rock-salt MgSe
functional: PBE
average volume per atom: 21 A^3/atom

cubic LiAgZn₂ in Fm3̄m
functional: LDA
DOS within ~0.2 eV of E_F: 0.255 states/eV per atom
mean Fermi velocity ⟨v_F⟩: 12.45 10⁵ m/s

NbO2 in Immm
functional: r2SCAN
magnetic moment per atom: 0.0 Bohr magnetons per atom

orthorhombic CuHgSBr in Pmma
functional: PBE
formation energy per atom: -0.3 eV per atom

hexagonal AgSn in P6₃/mmc
functional: r2SCAN
magnetic moment per atom: 0.0 Bohr magnetons per atom

antifluorite K₂Se
functional: GW (G₀W₀@PBE)
theoretical min. direct gap: 3.948 eV

GaSb grown in a hydrogen ambient (10^−1 bar, 700 °C, anion share 0.58) with Zn at a doping level of 10^19.38 cm⁻³ and given a post-growth anneal at 450 °C
functional: VASP (PBEsol with hybrid band edges)
log₁₀(p/cm⁻³): 19.38
log10 dopant solubility [cm^-3]: 20.36
solute supersaturation Δμ: -0.493 eV

tetragonal Sr₂ScRuO₆ in I4/m
functional: r2SCAN
maximum local moment m_max: 1.54 μB
volume magnetization μ_0M: 0.00 T
ferromagnetic stabilization energy relative to the lowest competing magnetic order: -64 meV per magnetic atom
measured: Sr2ScRuO6 (P21/c): ordered moment 1.97 μB (for Ru, 3 K, neutron powder diffraction)

triclinic Rb₂Li₂SnO₄ in P1̄
functional: G₀W₀@r2SCAN, before the exciton
theoretical G₀W₀ quasiparticle gap (excitonic effects neglected): 5.29 eV

Mn2ZnGe in I4/mmm
functional: r2SCAN
formation energy per atom: -0.1 eV per atom

trigonal MnV₅O₆ in P3̄m1
functional: r2SCAN+U
mass density: 5.51 g/cm3
decomposition energy ΔE_d (compound minus competing phases): 28 meV per atom

tetragonal Cu₂CN₂ in I4/mmm, biaxial ε_∥ = -0.75%, (100) plane
functional: PBEsol
remark: doubtful
ε_s: 16